Calculated properties

Compound; Symmetry; System; Method; Volume [Å³/atom]; measured
InZn₂MgCa; I-4m2, #119; -; rVV10; 22.9; -
Sc5Pd4Zn; P4/mmm; -; DFT (r2SCAN); 18.0; -
MoTiSi₄; F222, #22; -; DFT (r2SCAN); 13.7; -
SrAsH; P2₁/m, #11; -; rev-vdW-DF2; 22.3; -
OsLiBr₆; R-3m, #166; at 1 GPa; DFT (PBEsol); 30.0; -
VMn₂S₄; C2/m, #12; -; SevenNet-0 (machine-learned potential); 15.0; -
C₁₂H₈Cl₂N₂O₂Os; Pc, #7; -; r2SCAN+rVV10; 12.1; -
LaMgAg2In2; P-3m1; -; optB86b-vdW; 23.4; -
K₂CsI₃; P-3m1, #164; -; PBEsol0; 47.1; -
Ag₅Pd; Cmmm, #65; -; PET-OMat-S (machine-learned potential); 17.3; -
V₂Ni₂Si₃Ge; P4mm, #99; -; hybrid DFT (HSE06); 12.1; -
GaB₃N₃P; Amm2, #38; -; DFT (PBEsol); 12.5; -
ZnHgCd₂Se₄; Cm, #8; +0.8% biaxial strain in the (001) plane; DFT (LDA); 26.3; -
C16H15BrCl3NO2; P-1; -; r2SCAN+rVV10; 11.0; -
SrCaRu2Si2; P4mm; -; DFT (r2SCAN); 21.5; -
GaZn₂Zr; P6₃/mmc, #194; -; PET-MAD-S 1.6 (machine-learned potential); 16.8; -
BeCu₂O₃; P-4m2, #115; -; r2SCAN+U; 9.4; -
bismuth scandate; Pcca, #54; -; DFT (r2SCAN); 15.1; BiScO3 (C2): volume 13.73 Å³/atom (diffraction)
La0.25Y0.75VO3; P21/c; random alloy; r2SCAN+U; 11.5; -
GaIr₂LaP; P4/nmm, #129; -; DFT (r2SCAN); 17.7; -
Ca2NiCuP2; P-6m2; -; DFT (r2SCAN); 18.0; -
CuPdNi₂N; P4/mmm, #123; -; DFT (r2SCAN); 10.9; -
BiAgY₂O₆; R3, #146; -; DFT (r2SCAN); 14.8; -
platinum(II,IV) oxide; Pm-3n, #223; -; SevenNet-l3i5 (machine-learned potential); 13.0; -